Computed values

Calculations on rhombohedral Rh₂Te₃ (R3̄c) with PET-OMAD, quasi-harmonic to first order, at constant pressure (on a structure that the potential relaxed and DFT didn't) yield a heat capacity at constant pressure at 300 K by a learned potential of 120.5 J/(mol K).

Experimentally, LiI (Fm-3m) has a linear thermal expansion coefficient of 58 10⁻⁶/K (273 K), a Grüneisen parameter of 2.22 (298.15 K, thermodynamic), a heat capacity of 51 J/(mol K) (298.15 K, evaluated compilation) and a standard entropy of 86.8 J/(mol K) (298.15 K, evaluated compilation). Calculations on cubic lithium iodide (LiI) with GGA-PBEsol yield a mean linear thermal expansion coefficient at 300 K of 45.53 10⁻⁶/K, a mean Grüneisen parameter at 300 K of 2.011, a heat capacity at constant pressure at 300 K of 51.72 J/(mol K) and an entropy at 298.15 K of 82.72 J/(mol K).

With PET-OMAD, quasi-harmonic to first order, at constant pressure (on a structure that the potential relaxed and DFT didn't), we obtain for orthorhombic AuGa (Pnma) a heat capacity at constant pressure at 300 K by a learned potential of 50.8 J/(mol K).

In the lab, TiNiSn (F-43m) shows a linear thermal expansion coefficient of 10.3 10⁻⁶/K (cubic half-Heusler, 295 K, temperature-dependent powder X-ray diffraction). Calculations on half-Heusler titanium nickel tin (TiNiSn) (F4̄3m) with GGA-PBEsol yield a mean linear thermal expansion coefficient at 300 K of 8.473 10⁻⁶/K, a mean Grüneisen parameter at 300 K of 1.554, a heat capacity at constant pressure at 300 K of 69.81 J/(mol K) and an entropy at 298.15 K of 86.19 J/(mol K).

Calculations on rhombohedral NaInSe₂ (R3̄m) with GGA-PBEsol yield an entropy at 298.15 K of 159.32 J/(mol K).

Measurements on NiS (R3m) find a standard entropy of 53 J/(mol K) (298.15 K, evaluated compilation). Calculations on hexagonal nickel monosulfide (NiS) with GGA-PBEsol yield an entropy at 298.15 K of 62.24 J/(mol K).

Experiment gives TiB2 (P6/mmm) at ambient pressure a linear thermal expansion coefficient of 8.1 10⁻⁶/K (commercial ceramic), a linear thermal expansion coefficient of 6.63 10⁻⁶/K (polycrystal, in the basal plane, 298 to 1023 K, high-temperature X-ray diffraction) and a heat capacity of 44.3 J/(mol K) (298 K). Experiment gives TiB2 (hexagonal, P6/mmm) at ambient pressure a linear thermal expansion coefficient of 8.6 10⁻⁶/K (along c, 298 to 1273 K). With PET-OMAD-S (machine-learned potential), we obtain for AlB2-type titanium diboride (TiB2) (at 2.5 GPa) a lowest optical phonon at the zone centre (negative if imaginary) of 509.4 cm⁻¹, a mean linear thermal expansion coefficient at 300 K of 5.485 10⁻⁶/K, a thermal expansion coefficient across the c axis at 300 K of 2.115 10⁻⁶/K, a thermal expansion coefficient along the c axis at 300 K of 12.23 10⁻⁶/K, a mean Grüneisen parameter at 300 K of 1.416 and a heat capacity at constant pressure at 300 K of 43.95 J/(mol K).

With PET-OMAD-S (machine-learned potential), we obtain for CsCl-type PdCu a mean linear thermal expansion coefficient at 300 K of 14.10 10⁻⁶/K, a mean Grüneisen parameter at 300 K of 2.345, a heat capacity at constant pressure at 300 K of 48.76 J/(mol K) and an entropy at 298.15 K of 69.38 J/(mol K).

As measured, ZnTe (F-43m) has a linear thermal expansion coefficient of 8.2 10⁻⁶/K (300 K), a heat capacity of 49.52 J/(mol K) (298.15 K, adiabatic calorimetry) and a standard entropy of 79.496 J/(mol K). As measured, ZnTe (zincblende, F-43m) has a Grüneisen parameter of 0.07 (low-temperature limit, from thermal expansion). With GGA-PBEsol, we obtain for rhombohedral zinc telluride (ZnTe) (R3m) a mean linear thermal expansion coefficient at 300 K of 7.777 10⁻⁶/K, a mean Grüneisen parameter at 300 K of 0.827, a heat capacity at constant pressure at 300 K of 48.34 J/(mol K) and an entropy at 298.15 K of 81.98 J/(mol K).

Calculations on cubic La₃ScO (Pm3̄m) with PET-OMat, quasi-harmonic to first order, at constant pressure, on a structure that the potential relaxed and DFT didn't yield a heat capacity at constant pressure at 300 K by a learned potential of 121.0 J/(mol K).

With PET-OMAD-S (machine-learned potential), we obtain for ScOs2 (P63/mmc) a lowest optical phonon at the zone centre (negative if imaginary) of 72.76 cm⁻¹, a mean linear thermal expansion coefficient at 300 K of 6.549 10⁻⁶/K, a mean Grüneisen parameter at 300 K of 1.931, a heat capacity at constant pressure at 300 K of 71.91 J/(mol K) and an entropy at 298.15 K of 104.82 J/(mol K).

Calculations on monoclinic HfZr₂ (C2/m) with a learned potential, harmonic, at constant volume, on a structure that the potential relaxed and DFT didn't yield a harmonic heat capacity at 298 K by a learned potential of 72.3 J/(mol K).

Calculations on Cu3Au-type Pt₃Zn with PET-OMAD-S (machine-learned potential) yield a mean linear thermal expansion coefficient at 300 K of 9.896 10⁻⁶/K, a mean Grüneisen parameter at 300 K of 2.300, a heat capacity at constant pressure at 300 K of 98.52 J/(mol K) and an entropy at 298.15 K of 160.24 J/(mol K).

With GGA-PBEsol, we obtain for CSi5 (I-4m2) a lowest optical phonon at the zone centre (negative if imaginary) of 118.7 cm⁻¹, a mean linear thermal expansion coefficient at 300 K of 1.273 10⁻⁶/K, a mean Grüneisen parameter at 300 K of 0.226, a heat capacity at constant pressure at 300 K of 114.00 J/(mol K) and an entropy at 298.15 K of 108.12 J/(mol K).

Experiment gives PdCl2 (phase not stated) a heat capacity of 75.3 J/(mol K) (298.15 K). Calculations on γ-palladium chloride (PdCl2) with a learned potential, harmonic, at constant volume, on a structure that the potential relaxed and DFT didn't yield a harmonic heat capacity at 298 K by a learned potential of 67.8 J/(mol K).

Calculations on cubic ordered LiBr₀.₂₅Cl₀.₇₅ (Pm3̄m) with GGA-PBEsol yield a mean linear thermal expansion coefficient at 300 K of 45.87 10⁻⁶/K, a mean Grüneisen parameter at 300 K of 2.050, a heat capacity at constant pressure at 300 K of 50.22 J/(mol K) and an entropy at 298.15 K of 62.76 J/(mol K).

Calculations on trigonal Hf₂TaC₂N (P3̄m1) with PET-OMAD-S (machine-learned potential) yield a lowest optical phonon at the zone centre (negative if imaginary) of 109.3 cm⁻¹, a mean linear thermal expansion coefficient at 300 K of 5.546 10⁻⁶/K, a thermal expansion coefficient across the c axis at 300 K of 5.534 10⁻⁶/K, a thermal expansion coefficient along the c axis at 300 K of 5.569 10⁻⁶/K, a mean Grüneisen parameter at 300 K of 1.610 and a heat capacity at constant pressure at 300 K of 113.64 J/(mol K).

When MgAgSb (F-43m) is measured, the linear thermal expansion coefficient is 21 10⁻⁶/K (300 to 693 K, high-temperature powder X-ray diffraction). With GGA-PBEsol, we obtain for cubic magnesium silver antimonide (MgAgSb) (F4̄3m) a lowest optical phonon at the zone centre (negative if imaginary) of 137.7 cm⁻¹, a mean linear thermal expansion coefficient at 300 K of 16.16 10⁻⁶/K, a mean Grüneisen parameter at 300 K of 1.844, a heat capacity at constant pressure at 300 K of 74.28 J/(mol K) and an entropy at 298.15 K of 118.89 J/(mol K).

With PET-OMAD-S (machine-learned potential), we obtain for orthorhombic ordered Hf₀.₅Zr₀.₅Ni₂Si₂ (Cmmm) a mean linear thermal expansion coefficient at 300 K of 10.24 10⁻⁶/K, a mean Grüneisen parameter at 300 K of 1.923, a heat capacity at constant pressure at 300 K of 110.85 J/(mol K) and an entropy at 298.15 K of 128.50 J/(mol K).

Calculations on tetragonal CaPtN (P4₂/mmc) with PBEsol, harmonic, at constant volume yield a harmonic heat capacity at 298 K by PBEsol of 62.7 J/(mol K).

With PET-OMat, quasi-harmonic to first order, at constant pressure (on a structure that the potential relaxed and DFT didn't), we obtain for orthorhombic Th₃GeC (Cmcm) a heat capacity at constant pressure at 300 K by a learned potential of 119.5 J/(mol K).

Calculations on TlCaF3 (C2/m) with a learned potential, harmonic, at constant volume, on a structure that the potential relaxed and DFT didn't yield a harmonic heat capacity at 298 K by a learned potential of 113.0 J/(mol K).

With r²SCAN+rVV10, harmonic, we obtain for anti-K2NiF4-type K₄OBr₂ (element: K) a ratio of the lowest phonon gap's upper edge to its lower (1 if there is no gap) by r2SCAN of 1.2, a zero-point energy by r2SCAN of 22.9 meV per atom, a vibrational entropy at 298 K by r2SCAN of 310.1 J/(mol K), a harmonic heat capacity at 298 K by r2SCAN of 167.3 J/(mol K), a mean frequency of K's vibrations by r2SCAN of 110 cm⁻¹ and a root-mean-square displacement of K along one axis at 298 K by r2SCAN of 0.193 Å.

Calculations on monoclinic BaMg₂Bi₂ (C2/m) with PET-OMAD-S (machine-learned potential) yield a mean linear thermal expansion coefficient at 300 K of 16.09 10⁻⁶/K, a mean Grüneisen parameter at 300 K of 1.296, a heat capacity at constant pressure at 300 K of 122.80 J/(mol K) and an entropy at 298.15 K of 221.15 J/(mol K).